Crystal & Space group & Case & Method & Result & experimental value \\
\hline
Ba2Te3 & P-1 & - & r²SCAN+rVV10 & phonon contribution to the entropy (T = 50 K) 59.5 J/(mol K); phonon contribution to the entropy (T = 100 K) 127.5 J/(mol K); phonon contribution to the entropy (T = 200 K) 208.0 J/(mol K); phonon contribution to the entropy (T = 298 K) 257.0 J/(mol K); phonon contribution to the entropy (T = 600 K) 343.5 J/(mol K); phonon contribution to the entropy (T = 1000 K) 407.0 J/(mol K) & - \\
Cu$_{2}$AuSn & Ama2 & - & DFT (r2SCAN) & energy above the convex hull 100 meV/atom; cohesive energy 3.58 eV/atom; density of states at the Fermi level 0.26 per eV per atom; γ$_{bare}$ 2.44 mJ/(mol K²); density 11.48 g/cc; ΔE$_{f}$ with SOC 0.031 eV/atom & - \\
γ-CuMoO$_{4}$ & - & - & DFT (r2SCAN) & phonon contribution to the entropy (T = 50 K) 9.0 J/(mol K); phonon contribution to the entropy (T = 100 K) 33.0 J/(mol K); phonon contribution to the entropy (T = 200 K) 82.2 J/(mol K); phonon contribution to the entropy (T = 298 K) 123.6 J/(mol K); phonon contribution to the entropy (T = 600 K) 211.8 J/(mol K); phonon contribution to the entropy (T = 1000 K) 283.8 J/(mol K) & - \\
BaPdAs & - & slab cut parallel to the (11$\bar{2}$0) plane, roughly 9 Å in thickness, outermost Pd sites occupied by Ni & PBEsol+DMFT & coefficient of the T-linear term in the electronic heat capacity 12.234 mJ/(mol K²) & - \\
HfAu & P4/nmm & - & DFT (PBEsol) & frequency of the lowest Γ-point optical mode (negative values denote imaginary frequencies) 97.73 cm^-1; mean coefficient of linear thermal expansion at room temperature 8.912 ppm/°C; Grüneisen constant γ at room temperature 1.944; C$_{p}$ at room temperature 50.06 J/(mol K); 298.15 K entropy 84.94 J/(mol K) & - \\
VSiC$_{2}$ & Pmn2$_{1}$ & - & PBEsol+DMFT & coefficient of the T-linear term in the electronic heat capacity 8.668 mJ/(mol K²) & - \\
Ti$_{2}$W & I4/mmm & - & PBEsol+DMFT & coefficient of the T-linear term in the electronic heat capacity 14.721 mJ/(mol K²) & - \\
LaRhAl$_{4}$Si$_{2}$ & P4/mmm & - & PBEsol+DMFT & coefficient of the T-linear term in the electronic heat capacity 4.808 mJ/(mol K²) & - \\
Hf$_{6}$Nb$_{2}$VIn$_{3}$ & Cmmm & - & PBEsol+DMFT & coefficient of the T-linear term in the electronic heat capacity 42.82 mJ/(mol K²) & - \\
(110)-oriented Pd$_{2}$AgSn surface & Fm$\bar{3}$m & 6.8 Å thick film & PBEsol+DMFT & coefficient of the T-linear term in the electronic heat capacity 6.156 mJ/(mol K²) & - \\
LaYMgAg & F$\bar{4}$3m & - & DFT (r2SCAN) & energy above the convex hull 94 meV/atom; cohesive energy 3.29 eV/atom; density of states at the Fermi level 1.03 per eV per atom; γ$_{bare}$ 9.68 mJ/(mol K²); density 5.39 g/cc & - \\
Nb$_{2}$Cr$_{3}$Mo & R$\bar{3}$m & - & PBEsol+DMFT & coefficient of the T-linear term in the electronic heat capacity 23.604 mJ/(mol K²) & - \\
V$_{9}$S$_{8}$ & P1 & - & DFT (r2SCAN) & heat capacity C$_{v}$ at 50 K 46 J/(mol K); heat capacity C$_{v}$ at 100 K 173 J/(mol K); heat capacity C$_{v}$ at 200 K 323 J/(mol K); heat capacity C$_{v}$ at 298 K 372 J/(mol K); heat capacity C$_{v}$ at 600 K 410 J/(mol K); heat capacity C$_{v}$ at 1000 K 418 J/(mol K) & - \\
Nb$_{4}$N$_{5}$ & I4/m & - & PBEsol+DMFT & coefficient of the T-linear term in the electronic heat capacity 4.419 mJ/(mol K²) & - \\
La5Rh2Au5 & C2/m & - & DFT (r2SCAN) & energy above the convex hull 23 meV/atom; cohesive energy 4.81 eV/atom; density of states at the Fermi level 0.58 per eV per atom; γ$_{bare}$ 16.3 mJ/(mol K²); density 10.29 g/cc; ΔE$_{f}$ with SOC -0.853 eV/atom & - \\
Sc$_{6}$Ge$_{2}$PS$_{3}$ & C2/m & - & DFT (r2SCAN) & energy above the convex hull 11 meV/atom; cohesive energy 5.36 eV/atom; density of states at the Fermi level 0.20 per eV per atom; γ$_{bare}$ 5.8 mJ/(mol K²); density 3.93 g/cc & - \\
Hf$_{2}$ZrCo$_{2}$ & P4/mbm & - & DFT (r2SCAN) & energy above the convex hull 181 meV/atom; cohesive energy 5.72 eV/atom; density of states at the Fermi level 1.09 per eV per atom; γ$_{bare}$ 12.85 mJ/(mol K²); density 10.88 g/cc; ΔE$_{f}$ with SOC -0.158 eV/atom & - \\
TiMo$_{2}$S$_{4}$ & C2/m & - & DFT (r2SCAN) & energy above the convex hull 58 meV/atom; cohesive energy 5.02 eV/atom; density of states at the Fermi level 0.23 per eV per atom; γ$_{bare}$ 3.78 mJ/(mol K²); density 5.19 g/cc & - \\
Cr$_{2}$O$_{2}$(PO$_{4}$)(P$_{2}$O$_{7}$) & P2$_{1}$/c & - & r²SCAN+U & energy above the convex hull 97 meV/atom; density of states at the Fermi level 0.14 per eV per atom; γ$_{bare}$ 6.1 mJ/(mol K²); density 3.01 g/cc & - \\
Zr$_{2}$Ag$_{3}$ & P4/nmm & - & DFT (r2SCAN) & energy above the convex hull 15 meV/atom; cohesive energy 4.08 eV/atom; density of states at the Fermi level 0.31 per eV per atom; γ$_{bare}$ 3.70 mJ/(mol K²); density 8.69 g/cc & - \\
Ag$_{3}$Sn & Pm$\bar{3}$m & - & DFT (r2SCAN) & mean coefficient of linear thermal expansion at room temperature 23.52 ppm/°C; Grüneisen constant γ at room temperature 2.901; C$_{p}$ at room temperature 105.00 J/(mol K); 298.15 K entropy 190.68 J/(mol K) & Ag3Sn (Pmmn): linear thermal expansion coefficient = 22.2 10⁻⁶/K (289 to 509 K), standard entropy = 187.5 J/(mol K) (298.15 K, solid-state EMF at 327-427 K) \\
Y3MnIn3Ge2 & P-62m & - & DFT (r2SCAN) & energy above the convex hull 47 meV/atom; cohesive energy 4.04 eV/atom; density of states at the Fermi level 0.47 per eV per atom; γ$_{bare}$ 9.99 mJ/(mol K²); density 6.70 g/cc & - \\
HfPdNiGa & F$\bar{4}$3m & - & DFT (PBEsol) & frequency of the lowest Γ-point optical mode (negative values denote imaginary frequencies) 95.31 cm^-1; mean coefficient of linear thermal expansion at room temperature 13.91 ppm/°C; Grüneisen constant γ at room temperature 2.655; C$_{p}$ at room temperature 101.44 J/(mol K); 298.15 K entropy 166.56 J/(mol K) & - \\
LaNiRhSbP & P4/nmm & - & DFT (r2SCAN) & energy above the convex hull 40 meV/atom; cohesive energy 5.00 eV/atom; density of states at the Fermi level 0.36 per eV per atom; γ$_{bare}$ 4.30 mJ/(mol K²); density 8.11 g/cc; ΔE$_{f}$ with SOC -1.006 eV/atom & - \\